First-principles data

Task: estimate the r2SCAN+rVV10 with HSE06 band edges result for InSb (110) on a CaSc2O4 (001) substrate.
Answer: valence offset (film less substrate) 2.81 eV and conduction offset (film less substrate) -2.30 eV

Q: What does hybrid DFT (HSE06) give for FeYTeO6 [P-31c, no. 163]?
A: The sizes of the largest moments within atomic spheres (Fe) is 4.06 μB.

Q: What does DFT (r2SCAN) give for GaZnCo [Pmmm, no. 47]?
A: The magnetic moment is 0.0 μB per atom.

Task: estimate the DFT (r2SCAN) result for GaMoCo2 [P4/mmm, no. 123].
Answer: volume 13 Å³ per atom

Q: What does DD-RSH-CAM give for Si on Mg's site in MgSiO3 [Pbca] (site 8c at 0.14 0.12 0.15) (remark: further charges may be stable)?
A: The transition level above valence band (+2/0) is 6.43 eV and the transition level below conduction band (+2/0) is 2.78 eV.

Task: estimate the hybrid DFT (HSE06) result for Ba3Co2O8 [R-3m].
Answer: calculated band gap 2.7 eV

Q: What does r2SCAN+rVV10 give for BeBrCl [Ima2]?
A: The calculated least direct gap is 6.36 eV.

Q: What does DFT (r2SCAN) give for ScTe [P6_3/mmc, no. 194] (at 300 K)?
A: The median free path (heat carriers) is 27 nm, the median speed (heat carriers) is 2.2 km/s and the median lifetime (heat carriers) is 9.6 ps.

Q: What does r2SCAN+rVV10 give for an Ag (100)/PtO2 (110) junction?
A: The shortest distance across is 2.25 Å and the interface dipole is -3.03 eV.

Task: estimate the DFT (r2SCAN) result for AlGaFe [I4mm, no. 107].
Answer: log moment slope with log volume 3.02 and hydrostatic bulk modulus 122 GPa

Task: estimate the r2SCAN+rVV10 result for Si-N glass (7 at.% N, balance Si, 2.264 g/cm3) (remark: a learned potential made the glass; this method failed its lab check; its conductivities tend to be low).
Answer: Allen-Feldman thermal conductivity (100 K) 0.457 W/(m K), Allen-Feldman thermal conductivity (150 K) 0.606 W/(m K), Allen-Feldman thermal conductivity (200 K) 0.690 W/(m K), Allen-Feldman thermal conductivity (250 K) 0.739 W/(m K), Allen-Feldman thermal conductivity (400 K) 0.802 W/(m K) and Allen-Feldman thermal conductivity (500 K) 0.819 W/(m K)

Task: estimate the DFT (PBEsol) result for BaLi2GeSSe3 [P1] (remark: doubtful: it relaxed to a cell whose proportions differ from the given one's by over 8%).
Answer: electron effective mass 0.38 electron masses

In experiments on LiCl (Fm-3m), the volume is 17.00 Å³/atom (diffraction).
Task: estimate the hybrid DFT (HSE06) result for LiCl [P63/mmc].
Answer: volume 20 Å³ per atom

Q: What does r2SCAN + spin-orbit coupling give for electrons in the conduction band of TaIrSr2O6 [C2/m, no. 12]?
A: The highest power factor over relaxation time (300 K) is 24 ×10¹⁰ W/(m K² s), the highest power factor over relaxation time (600 K) is 50 ×10¹⁰ W/(m K² s) and the highest power factor over relaxation time (900 K) is 76 ×10¹⁰ W/(m K² s).

Task: estimate the DFT (r2SCAN) result for Pd2SrAs2 [P4/nmm, no. 129].
Answer: colour CIELAB (L*) 79, colour CIELAB (a*) -2, colour CIELAB (b*) 30 and colour CIELAB (C*) 30

Q: What does r2SCAN+rVV10 give for TlBi3O4Cl2 [Amm2]?
A: The field gradient Vzz (Tl) is -10.1 ×10²¹ V/m², the field gradient's asymmetry (Tl) is 0.27, the field gradient Vzz (O) is -6.05 ×10²¹ V/m², the field gradient's asymmetry (O) is 0.07, the quadrupole coupling size (O) is 3.75 MHz and the highest NQR line (O) is 1.12 MHz.